Simulation summary

compound; space group; case; theory; remark; result; expt.
Ta3TiC4; P4/mmm; -; r²SCAN; -; electronic density of states near the Fermi level (within about 0.2 eV) 0.308 states/eV per atom; -
barium thorate; Pnma; -; r²SCAN; -; V/N 18.3 Å3/atom; BaThO3 (Pm-3m): volume 17.98 Å³/atom (diffraction)
Li3CuO2; Ibam; -; r²SCAN; -; static dielectric constant κ 9.3; -
WRuGe2; Fm-3m; -; GGA-PBEsol; -; "a-axis length 6.112 Å; density 12.52 g/cc; avg. NN distance rNN 2.646 Å"; -
Ba2EuSbO6; Fm-3m; -; r²SCAN; -; "density 6.93 g/cc; energy above the convex hull of competing phases -96 meV/atom; cohesive energy 5.33 eV/atom"; density 6.996 g/cm³
SbAsO4; P2_1/m; -; HSE; -; V/N 16.3 Å3/atom; volume 14.65 Å³/atom (diffraction)
CsNa2TaO4; P3_121; -; r²SCAN; -; V/N 18.4 Å3/atom; -
YMgAu2; Fm-3m; -; GGA-PBE; -; "density 10.05 g/cc; energy above the convex hull of competing phases -35 meV/atom; cohesive energy 3.74 eV/atom; total DOS at the Fermi energy 0.53 per eV per atom"; -
AlB2-type MgB2; P6/mmm; -; GGA-PBEsol; doubtful; "phonon-limited in-plane resistivity ρab at 300 K 5.988 μΩ cm; phonon resistivity ρph parallel to c at T = 300 K 5.477 μΩ cm; total EPC strength λ 0.600"; resistivity 8 μΩ cm (AlB2 type, 273 K), resistivity 10 μΩ cm (AlB2 type, 300 K, clean sample), electron–phonon coupling constant 0.89 (polycrystal, 87.7% dense, by McMillan's formula, McMillan formula with Tc = 39 K)
RbEuTa2O7; P4/mmm; -; r²SCAN; -; calculated E_gap 0.00 eV; -
TaVH4; I41/amd; -; r²SCAN; -; "density 9.21 g/cc; energy above the convex hull of competing phases 20 meV/atom; cohesive energy 3.86 eV/atom; total DOS at the Fermi energy 0.30 per eV per atom"; -
matlockite-type lead fluorobromide; -; -; r2SCAN+rVV10; -; V/N 21.9 Å3/atom; volume 22.10 Å³/atom (diffraction)
Ca2Fe3O8; C2/m; -; r²SCAN; -; "maximum magnetic moment on an individual atom 3.02 μ_B; μ_0M_s 0.00 T; energy of the lowest non-ferromagnetic order relative to the ferromagnetic state -117 meV per magnetic atom"; -
K2NbO3F; I4mm; -; r2SCAN+rVV10; -; "density 3.74 g/cc; energy above the convex hull of competing phases 4 meV/atom; cohesive energy 5.45 eV/atom"; -
TiTa2C3; P-3m1; -; GGA-PBEsol; -; V/N 10.6 Å3/atom; -
iridium monoboride; P-6m2; -; r2SCAN+rVV10; -; magnetic moment per atom 0.00 μ_B/atom; -
RhCu2; I4/mmm; -; GGA-PBE; -; V/N 12.8 Å3/atom; -
LiMn2Br6; P1; -; r2SCAN+rVV10; -; "maximum magnetic moment on an individual atom 4.30 μ_B; μ_0M_s 0.46 T; Fermi-level spin polarization magnitude 100 %; energy of the lowest non-ferromagnetic order relative to the ferromagnetic state 3.6 meV per magnetic atom"; -
Rb2PtN2; Immm; -; r2SCAN+rVV10; -; ΔEf -0.01 eV/atom; -
Hf4Os3Ir; Im-3m; -; GGA-PBE; -; calculated E_gap 0.00 eV; -
Ir3Si; Pm-3m; -; MACE-MPA-0 (machine-learned potential); -; "Voigt–Reuss–Hill shear modulus 125.9 GPa; Young's modulus (Voigt–Reuss–Hill average) 336.3 GPa; c11 473.5 GPa; c12 275.3 GPa; c44 147.7 GPa; Poisson's ratio (Hill) 0.336"; -
NbBr2Cl2; Cm; -; r2SCAN+D4; -; energy above the convex hull of competing phases 16 meV/atom; -
FePtPd; P1; -; GGA-PBE; -; "a-axis length 2.782 Å; b-axis length 4.636 Å; c-axis length 7.102 Å; density 13.55 g/cc; avg. NN distance rNN 2.615 Å; average distance between Pd and its 12 nearest neighbours 2.768 Å"; -
Ca3AsCl3; Pm-3m; -; GGA-PBEsol; -; "Poisson's ratio (Hill) 0.229; longitudinal wave speed cL in a polycrystal 5.330 km/s; vt (polycrystal) 3.159 km/s; Debye temperature ΘD from the average sound velocity 350.1 K"; -
zinc bromide; R-3m; -; HSE; -; calculated E_gap 4.42 eV; -
hexagonal-diamond germanium; P6_3/mmc; P = 6 GPa; GGA-PBEsol; -; V/N 21.1 Å3/atom; Ge (Fd-3m) at ambient pressure: volume 22.64 Å³/atom (298 K, diffraction)
Zn2STe; R3m; -1% uniaxial strain along [0001]; GGA-PBEsol; -; compression modulus 62 GPa; -
Ti2Re3Cu2; I4/mmm; -; r²SCAN; -; V/N 14.1 Å3/atom; -
AgZrTe5; Cmcm; -; r2SCAN+rVV10; -; "density 6.24 g/cc; energy above the convex hull of competing phases 63 meV/atom; cohesive energy 3.54 eV/atom; total DOS at the Fermi energy 0.26 per eV per atom"; -
zinc germanium nitride; R-3m; under biaxial strain of +2.4% in the (0001) plane; PET-OMat-S (machine-learned potential); -; V/N 10.2 Å3/atom; unstrained ZnGeN2 (Pna21): volume 11.40 Å³/atom (diffraction)
LiNi2CrO4; Imma; -; r2SCAN+U; -; "maximum magnetic moment on an individual atom 2.51 μ_B; μ_0M_s 1.15 T"; -
YTiC4; Pmmm; -; GGA-PBEsol; -; ΔEf 0.03 eV/atom; -